Task: estimate the r2SCAN result for K2PtAs2 (space group Cmcm).
Answer: ρ_calc 4.65 g cm⁻³, ΔE vs. competing phases 0 meV per atom and E_coh 3.25 eV/atom

Q: What does PBEsol give for B2 CuPd (space group Pm-3m)?
A: The ρ_calc is 10.86 g cm⁻³, the average nearest-neighbour interatomic distance is 2.565 Å, the a is 2.962 Å and the Pd-site bond length averaged over the 8 nearest neighbours is 2.565 Å.
When CuPd (Pm-3m) is measured, a = 2.99 Å (CsCl type).

Task: estimate the r2SCAN result for tetragonal Th₃Ge₂ (space group P4/mbm, no. 127).
Answer: volume per atom 26.6 A^3/atom
In the lab, Th3Ge2 (P4/mbm) shows a volume of 26.51 Å³/atom (diffraction).

Q: What does PBEsol give for hcp metallic silver (space group P6₃/mmc, no. 194) (+3% uniaxial strain along [1-100])?
A: The lowest optical phonon frequency at Γ (imaginary shown as negative) is 69.22 1/cm, the λ is 0.147 and the electron MFP at 300 K is 43.27 nm.
Measurements on unstrained Ag (Fm-3m) find an electron–phonon coupling constant of 0.13 (recommended thermodynamic lambda).

Q: What does r2SCAN give for hexagonal SmRh₃B₂ (space group P6/mmm, no. 191) (remark: 4f moments left out)?
A: The magnetization M is 0.00 μB/atom.

Task: estimate the r2SCAN result for Sr3In11 (space group Immm).
Answer: ρ_calc 6.36 g cm⁻³, ΔE vs. competing phases 7 meV per atom, E_coh 2.69 eV/atom and density of states at the Fermi level 0.38 per eV per atom

Q: What does r²SCAN give for Si with 45% Ge, doped with 10^19.87 cm⁻³ B, grown at 900 °C with 10^0 bar of hydrogen, annealed at 625 °C?
A: The log₁₀ of the free-hole density nh in cm⁻³ is 19.87 and the supersaturation expressed as a chemical potential difference is 0.183 eV.

Q: What does r2SCAN give for monoclinic AuICl (space group C2/c, no. 15)?
A: The E_f is -0.22 eV/atom.

Task: estimate the PET-OMat-S (machine-learned potential) result for tetragonal TiMoC (space group I4₁md, no. 109).
Answer: elastic constant C44 50.55 GPa, Poisson's ratio from the Hill-averaged bulk and shear moduli 0.377, longitudinal sound velocity vl (polycrystalline) 6.344 km s⁻¹, transverse elastic wave velocity in the polycrystal 2.817 km s⁻¹ and Debye temperature from elastic wave velocities 403.2 K

Task: estimate the r2SCAN result for orthorhombic LiSi₂N₃ (space group Cmc2₁, no. 36).
Answer: ρ_calc 3.00 g cm⁻³, ΔE vs. competing phases -108 meV per atom and E_coh 5.54 eV/atom

Task: estimate the r2SCAN result for tetragonal EuNi₂As₂ (space group I4/mmm, no. 139).
Answer: magnetization M 0.00 μB/atom

Q: What does PBE+D3(BJ) give for a nanosheet of rhombohedral diantimony trisulfide (space group R3̄m, no. 166) (3 layers)?
A: The cleavage energy Ecl is 0.36 J/m².

Q: What does r2SCAN give for orthorhombic CaPdBi (space group Pnma, no. 62)?
A: The ρ_calc is 8.14 g cm⁻³, the E_coh is 3.64 eV/atom and the density of states at the Fermi level is 0.49 per eV per atom.

Task: estimate the r2SCAN result for trigonal AsTeI (space group P3m1, no. 156).
Answer: electron band mass 0.53 m0

Task: estimate the PBE+D3(BJ) result for a nanosheet of beta-indium(II) selenide (3 layers).
Answer: cleavage energy Ecl 0.30 J/m²

Q: What does PET-MAD-S 1.6 (machine-learned potential) give for monoclinic TaNbRe₂ (space group P2/m, no. 10)?
A: The E_f is -0.20 eV/atom.